Computed values

Ca3IrIn (space group Fmmm) by DFT (r2SCAN) -> electronic density of states N(EF) with SO coupling 0.55 per eV per atom
Mg₃Mo₂O₈(SeO₃) (space group P1̄) by DFT (r2SCAN) -> energy above the convex hull 5 meV per atom, cohesive energy (E_coh) 5.23 eV per atom, crystal density 4.20 g cm⁻³
VNi2Ga (space group P21/m) by SevenNet-l3i5 (machine-learned potential) -> Voigt–Reuss–Hill shear modulus 41.74 GPa, Young's modulus (Voigt–Reuss–Hill average) 115.3 GPa, Poisson's ratio (Hill) 0.382, vL (polycrystal) 5.180 km s⁻¹, polycrystalline shear wave velocity 2.266 km s⁻¹, ΘD (elastic) 331.3 K
AgHfNbO₅ (space group C2/c), fixed AgHfVO₅ cell by DFT (PBEsol) -> average nearest-neighbor distance 1.919 angstrom, average distance from the Nb site to its 4 nearest neighbors 1.831 angstrom
MgCo2Ga3 (space group Cmcm) by DFT (r2SCAN) -> (ρλ)_max (worst transport axis) 18.8 ×10⁻¹⁶ Ω m²
La₂Pd₃InGe₄ (space group P4̄m2) by DFT (r2SCAN) -> Im ε_inter at ħω = 0.5 eV 65, Im ε_inter at ħω = 0.75 eV 27, Im ε_inter at ħω = 1 eV 21, Im ε_inter at ħω = 1.25 eV 18, Im ε_inter at ħω = 1.5 eV 17, Im ε_inter at ħω = 2 eV 18
C₄₂H₂₂N₈O₂ (space group C2) by r2SCAN+rVV10 -> electron effective mass along [001] 1.8 m_0, conduction-band effective mass along b 2.5 m_0
CuCd2GaS4 (space group Cm) by DFT (r2SCAN) -> ΔEf -0.7 eV per atom
Nb₃Ir₂In₃ (space group P6̄2m) by DFT (r2SCAN) -> principal EFG component Vzz at the Nb site 15.1 ×10²¹ V/m², Nb-site field-gradient asymmetry parameter 0.28, absolute value of eQV_zz/h at the niobium nucleus 116 MHz, frequency of the uppermost Nb NQR line 19.3 MHz, principal EFG component Vzz at the In site -11.4 ×10²¹ V/m², In-site field-gradient asymmetry parameter 0.55
Pd2AgCu3 (space group P4/mmm) by MACE-MPA-0 (machine-learned potential) (remark: without LO-TO splitting) -> highest Γ-point phonon frequency 197 cm-1
cubic AgIn₅S₈ by DFT (r2SCAN) -> frequency of the strongest IR mode 206 cm-1, IR intensity of the most intense mode 4152 km/mol, total IR intensity 5491 km/mol, frequency of the highest polar LO mode 330 cm-1
YSc₂PuO₈ (space group Cmmm) by r2SCAN shifted to the HSE06 gap -> calculated absorption onset relative to the band gap 0.05 eV, absorption threshold for vertical transitions at α = 10 μm⁻¹ 3.00 eV, direct absorption coefficient at 589 nm 0.00 per μm, photovoltaic efficiency limit of a 0.5 μm film from direct optical transitions 8.1 %
Hf₂CdC (space group R3m) by PET-OMAD-S (machine-learned potential) -> ΔEf -0.6 eV per atom
Hf2Zn2In (space group P4/mbm) by DFT (r2SCAN) -> mean atomic volume 19 A^3/atom
Sc₅Ni₂Si (space group I4/mcm) by DFT (r2SCAN) -> Im ε_inter at ħω = 0.5 eV 79, Im ε_inter at ħω = 0.75 eV 47, Im ε_inter at ħω = 1 eV 37, Im ε_inter at ħω = 1.25 eV 27, Im ε_inter at ħω = 1.5 eV 22, Im ε_inter at ħω = 2 eV 16
FeIrO₄ (space group I4₁md) by hybrid DFT (HSE06) -> max abs(m) in Fe atomic spheres 3.96 μB, max abs(m) in Ir atomic spheres 0.75 μB, max abs(m) in O atomic spheres 0.12 μB
NdZnSbO (space group P4/nmm), electrons by hybrid DFT (HSE06) -> thermopower S with 1e+18 carriers/cm³ at 900 K -328 μV K⁻¹, thermopower S with 1e+19 carriers/cm³ at 900 K -331 μV K⁻¹, thermopower S with 1e+20 carriers/cm³ at 900 K -180 μV K⁻¹, thermopower S with 1e+21 carriers/cm³ at 900 K -116 μV K⁻¹
Y4CuTe2Se (space group P2/m) by r2SCAN+rVV10 -> electronic density of states N(EF) with SO coupling 0.64 per eV per atom
Sc₄PdCu₃ (space group P4/mmm) by DFT (r2SCAN) -> modulus of rigidity 42.5 GPa, Young's modulus 112 GPa, Poisson's ratio (μ) 0.32, crystal density 5.76 g cm⁻³, bulk modulus of elasticity 101 GPa, universal anisotropy index A^U 0.16
BaSrW2O8 (space group I-4) by DFT (r2SCAN) (remark: doubtful) -> effective mass of electrons 2.09 m_0
germanium(IV) selenide (space group P3̄m1) by optB86b-vdW -> mean atomic volume 23 A^3/atom
MgPt₃B (space group R3̄m) by DFT (r2SCAN) -> real part of the dielectric function at 633 nm -0.19, ε″(633 nm) 21
Na₃Th(PO₄)(P₂O₇) (space group P1̄) by DFT (r2SCAN) -> Fröhlich polaron constant α of conduction electrons 44.8, average longitudinal optical (LO) phonon energy 51 meV
Sr₂WN₃ (space group P1̄) by DFT (r2SCAN) -> ΔEf -1.1 eV per atom
LiCuF5 (space group C2/c) by hybrid DFT (HSE06) -> max abs(m) in Cu atomic spheres 0.58 μB
Ga₂GeO₅ (space group Cmcm) by DFT (r2SCAN) -> crystal density 5.67 g cm⁻³, energy above the convex hull of competing phases 56 meV per atom, cohesive energy (E_coh) 4.90 eV per atom [measured: Ga2GeO5 (Pnnm): density = 4.98 g/cm³]
Lu₃PtAl₃Si₂ (space group P6̄2m) by DFT (r2SCAN) -> mean interband ε″ (800–2500 nm) 16
rubidium iodate (space group R3m) by hybrid DFT (HSE06) -> calculated minimum direct energy gap 4.232 eV [measured: optical gap = 4.0 eV (at an unstated temperature)]
Li₃Nb₄VO₁₂ (space group P1) by DFT (r2SCAN) (remark: the magnetic order is undecided) -> site magnetic moment (max.) 1.84 μB, magnetic polarization J 0.11 T, magnitude of the spin polarization at the Fermi level 83 %, min(E_non-FM) − EFM 7 meV per magnetic atom
PdPtZn₂ (space group P4/mmm) by DFT (r2SCAN) -> Pd 4d electron count per atom (filled states) 9.5, occupied Pd 4d band center relative to the Fermi level -3.32 eV, Pt 5d electron count per atom (filled states) 9.4, occupied Pt 5d band center relative to the Fermi level -3.41 eV, Zn 3d electron count per atom (filled states) 10, occupied Zn 3d band center relative to the Fermi level -7.49 eV
Ta₂Co₃Rh₃ (space group Pmmm) by DFT (r2SCAN) -> elastic stiffness C11 377 GPa, elastic stiffness C12 217 GPa, elastic stiffness C13 193 GPa, elastic stiffness C22 354 GPa, elastic stiffness C23 187 GPa, elastic stiffness C33 256 GPa
ZnHfN₂ (space group I4₁/amd), p-type carriers by r2SCAN+SOC -> thermopower S with 1e+18 carriers/cm³ at 300 K 564 μV K⁻¹, thermopower S with 1e+19 carriers/cm³ at 300 K 367 μV K⁻¹, thermopower S with 1e+20 carriers/cm³ at 300 K 181 μV K⁻¹, thermopower S with 1e+21 carriers/cm³ at 300 K 53 μV K⁻¹